DFT results

[PBEsol+DMFT] Co₁₀CrW [Cm]: coefficient of the T-linear term in the electronic heat capacity = 95.03 mJ/(mol K²)
[PBEsol+DMFT] Al₃TaTi₂ [Pmmm]: coefficient of the T-linear term in the electronic heat capacity = 10.716 mJ/(mol K²)
[PBEsol+DMFT] Al4CoNi [P2/m]: coefficient of the T-linear term in the electronic heat capacity = 4.308 mJ/(mol K²)
[r²SCAN+rVV10] N₂Sr₆Te₃ [I4/mmm]: vibrational contribution to the entropy at 50 K = 68 J/(mol K), vibrational contribution to the entropy at 100 K = 179 J/(mol K), vibrational contribution to the entropy at 200 K = 331 J/(mol K), vibrational contribution to the entropy at 298 K = 431 J/(mol K), vibrational contribution to the entropy at 600 K = 616 J/(mol K), vibrational contribution to the entropy at 1000 K = 755 J/(mol K)
[r²SCAN+U+rVV10] C₄H₈MnN₂O₆ [C2/c]: vibrational contribution to the entropy at 50 K = 34 J/(mol K), vibrational contribution to the entropy at 100 K = 101 J/(mol K), vibrational contribution to the entropy at 200 K = 220 J/(mol K), vibrational contribution to the entropy at 298 K = 309 J/(mol K), vibrational contribution to the entropy at 600 K = 512 J/(mol K), vibrational contribution to the entropy at 1000 K = 710 J/(mol K)
[DFT-r2SCAN] As₆Nb₅Ti₅ [Amm2]: energy above hull (E_hull) = 58 meV atom⁻¹, cohesive energy per atom = 5.34 eV/atom, DOS(EF) = 0.57 per eV per atom, Sommerfeld constant without mass enhancement = 21.4 mJ/(mol K²), crystallographic density Dx = 7.43 g/cm^3
[r²SCAN+U] Cs₂Cu₂IrO₆ [R3̄m]: energy above hull (E_hull) = 110 meV atom⁻¹, DOS(EF) = 0.34 per eV per atom, Sommerfeld constant without mass enhancement = 8.9 mJ/(mol K²), crystallographic density Dx = 6.23 g/cm^3, ΔEf with SOC = -1.056 eV/atom
[DFT-r2SCAN] InTe [Fm3̄m]: isotropically averaged linear thermal expansion coefficient (TEC) at 300 K = 22.19 ppm/K, overall Grueneisen parameter (T = 300 K) = 2.244, CP(T = 300 K) = 52.08 J/(mol K), S(298.15 K) = 101.14 J/(mol K); vs experimental value: InTe (I4/mcm): heat capacity 50.68 J/(mol K) (298.15 K, adiabatic calorimetry), standard entropy 25.26 cal/(mol K) (298 K)